Simulation summary

We ran r2SCAN + spin-orbit coupling on CB electrons in CNa2O3 [C2/m, no. 12] and found that its thermopower at room temperature for a doping level of 1e+18 cm⁻³ is -431 μV K⁻¹, its thermopower at room temperature for a doping level of 1e+19 cm⁻³ is -238 μV K⁻¹ and its thermopower at room temperature for a doping level of 1e+20 cm⁻³ is -82 μV K⁻¹.
When O6RuY2 [C2/c, no. 15] is calculated with r2SCAN meta-GGA, the E_f is -2.50 eV/atom.
When Br6CaTh [Pmma, no. 51] is calculated with r2SCAN+rVV10, the energy above the hull (EAH) is 42 meV atom⁻¹, the cohesive energy of the solid is 4.24 eV/atom, the volumetric mass density is 5.38 g/cm3 and the spin-orbit-corrected formation energy per atom is -2.051 eV/atom.
When Fe4RuTa5 [P4/mmm, no. 123] is calculated with r2SCAN meta-GGA, the magnetic moment is 0.46 μB/atom.
When Sc5CSe2 [Pbam] is calculated with r2SCAN meta-GGA, the magnetic moment is 0.00 μB/atom.
We ran r2SCAN+rVV10 on tetragonal TeO2 (100) covered by orthorhombic ScSi (001) (remark: this method failed a lab check: work of separation) and found that its work of interfacial separation is 2.32 J/m².
We ran r2SCAN meta-GGA on CaF4Mg [C2/c, no. 15] (at 600 K) and found that its median phonon mean free path for heat conduction is 4.8 nm, its median group speed of heat-conducting phonon modes is 3.3 km/s and its median phonon scattering time for heat-carrying modes is 1.3 ps.
When Zn3V2O8 [C2/c] is calculated with r2SCAN meta-GGA, the G-modulus is 32.2 GPa, the E-modulus is 86.6 GPa, the Poisson's ratio (μ) is 0.34, the volumetric mass density is 4.45 g/cm3, the inverse volume compressibility is 83.9 GPa and the universal anisotropy index A^U is 1.5. Measurements on Zn3V2O8 (Cmce) find a density of 5000 kg/m³. Measurements on Zn3V2O8 (Cmce) find a bulk modulus of 115 GPa (powder, high-pressure XRD to 15 GPa).
We ran PET-OMat-S (machine-learned potential) on CoNb10Rh [C2/m, no. 12] (-1.5% biaxial strain in the (100) plane) and found that its strain energy Es is 5.703 meV atom⁻¹ and its mean in-plane stress (negative in compression) is -3.595 GPa.
We ran DFT (PBEsol) on CaMg2O8P2 [P-3, no. 147] and found that its mean atomic volume is 13.4 Å3/atom.
When Ca4IrAu [C2/c] is calculated with r2SCAN meta-GGA, the average Ca Bader charge is 1.21 e, the average Ir Bader charge is -2.41 e and the average Au Bader charge is -2.43 e.
We ran PBEsol+DMFT on the (101) face of Al3Ru2Zn [P4/mmm, no. 123] (5.8 Å film) and found that its calculated bandgap energy is 0.00 eV.